First-principles data

Hg4Cd2S3Se3 in #8 by WC => volume 27.2 Å³ per atom
intermetallic Fr2SrCaBi2 in #26 by r²SCAN+rVV10 => volume 44.0 Å³ per atom
Zn2Mg2SSe3 in #160 by LDA+U => volume 22.4 Å³ per atom
intermetallic Ti3ReNi2 in #123 by DFT-LDA => volume 13.3 Å³ per atom
HgZn3S3Te in #38 by PET-OMAD-S (machine-learned potential) => volume 22.7 Å³ per atom
Y2Sc2GaN5 in Immm by r2SCAN meta-GGA => volume 12.5 Å³ per atom
InVO4 (indium vanadium oxide) in #141 by r2SCAN meta-GGA => volume 12.2 Å³ per atom; vs lab value: InVO4 (Cmcm): volume = 13.53 Å³/atom (diffraction)
Y2O2Te in #139 by r²SCAN+D4 => volume 19.0 Å³ per atom
InGa3Bi4S4 (indium gallium bismuth sulfide) in #1 by BEEF-vdW => volume 31.2 Å³ per atom
TaPt3 in Pmmn by OFR2 => volume 15.4 Å³ per atom; vs lab value: volume = 15.39 Å³/atom (diffraction)
TiVGe4 (titanium vanadium germanide) in #22 by r²SCAN+SOC => volume 15.1 Å³ per atom
Tm11Os4 in Fm-3m by r²SCAN+rVV10 => volume 22.8 Å³ per atom
CuZnF5 (copper zinc fluoride) in #14 by r2SCAN meta-GGA => volume 11.5 Å³ per atom
Zr3TaN4 (zirconium tantalum nitride) in #221 by GGA-PBEsol => volume 11.4 Å³ per atom
Ce3Si2 (cerium silicide) in #127 by r2SCAN meta-GGA => volume 25.8 Å³ per atom
intermetallic V12Au3Al in #47 by r2SCAN meta-GGA => volume 14.4 Å³ per atom
InGa2AlAsSb3 in Cm by DFT-LDA => volume 27.8 Å³ per atom
TaMn2FeC in P4/mmm by r2SCAN meta-GGA => volume 11.2 Å³ per atom
ZnTaWN3 (zinc tantalum tungsten nitride) in #160 by r²SCAN+rVV10 => volume 10.5 Å³ per atom
RbAg2TlSe2 in P-3m1, P-3m1 order with 25% unlike pairs by r2SCAN meta-GGA => volume 27.9 Å³ per atom
intermetallic Nb5Ga in #10, ε_[100] = -0.75%, uniaxial by r2SCAN meta-GGA => volume 17.5 Å³ per atom
intermetallic LaPtPdIn in #186 by GGA-PBEsol => volume 21.3 Å³ per atom
Cu2Ge3O8 in C2/m by r2SCAN meta-GGA => volume 10.3 Å³ per atom
CaCeTiN3 in C2/c by r2SCAN meta-GGA => volume 15.3 Å³ per atom